Within r2SCAN meta-GGA, Sb5Sm3Zr [P63/mcm] (remark: 4f moments left out) is found to have a net spin moment of 0.0 μ_B/atom.
BLiO2 [P2/c] was studied in r2SCAN+rVV10, where its net spin moment equals 0.0 μ_B/atom.
Within DFT (PBE), BaAuIn [Pnma] is found to have a net spin moment of 0.0 μ_B/atom.
Cu2Na2Se3Zn [P63mc] was studied in r2SCAN meta-GGA, where its net spin moment equals 0.0 μ_B/atom.
MnP4V [Cm] was studied in r2SCAN meta-GGA, where its net spin moment equals 0.0 μ_B/atom.
BaPbSr [Pnma] was studied in r2SCAN meta-GGA, where its net spin moment equals 0.0 μ_B/atom.
CInZr2 MAX phase was studied in DFT (PBE), where its net spin moment equals 0.0 μ_B/atom.
CuLiO3Sr [Amm2] was studied in r2SCAN+rVV10, where its net spin moment equals 0.0 μ_B/atom.
Ba2H2Zn [I4/mmm] was studied in r2SCAN+rVV10, where its net spin moment equals 0.0 μ_B/atom.
Within r2SCAN meta-GGA, 2H-AgFeO2 [P63/mmc] is found to have a net spin moment of 0.0 μ_B/atom.
Cl4CoLi2 [Cmmm] was studied in r2SCAN+rVV10, where its net spin moment equals 0.0 μ_B/atom. When Cl4CoLi2 (Cmmm) is measured, the saturation moment per atom is 0.34 μB (powder, in a saturating field, 2.5 K, SQUID magnetisation at 70 kOe).
B19 IrW [Pmma] was studied in r2SCAN meta-GGA, where its net spin moment equals 0.0 μ_B/atom.
Al3CuLa [I4mm] was studied in r2SCAN meta-GGA, where its net spin moment equals 0.0 μ_B/atom.
Within r2SCAN+rVV10, La3Pd4 [R-3] is found to have a net spin moment of 0.0 μ_B/atom.
Ti3Rh [Pm-3n] was studied in r2SCAN meta-GGA (remark: the magnetic order is undecided), where its net spin moment equals 0.1 μ_B/atom.
Within r2SCAN+U, FeMg2O6W [R32] (remark: the magnetic order is undecided) is found to have a net spin moment of 0.4 μ_B/atom.
LiMoO6Ta [P-421m] was studied in r2SCAN meta-GGA, where its net spin moment equals 0.0 μ_B/atom.
BaZrB2O6 [Pmn21] was studied in r2SCAN meta-GGA, where its net spin moment equals 0.0 μ_B/atom.
CaMn2P2 [P-3m1] was studied in r2SCAN+rVV10, where its net spin moment equals 0.0 μ_B/atom.
Within r2SCAN+rVV10, BGaO4Sn [Pbcn] is found to have a net spin moment of 0.0 μ_B/atom.
Within r2SCAN meta-GGA, LiCuZnGa [F-43m] is found to have a net spin moment of 0.0 μ_B/atom.
Within r2SCAN meta-GGA, CsAgI2 [Cmc21] is found to have a net spin moment of 0.0 μ_B/atom.
pyrochlore Lu2O7Tc2 was studied in r2SCAN meta-GGA, where its net spin moment equals 0.0 μ_B/atom.
MnRbSb2 [P4/nmm] was studied in r2SCAN meta-GGA, where its net spin moment equals 0.0 μ_B/atom.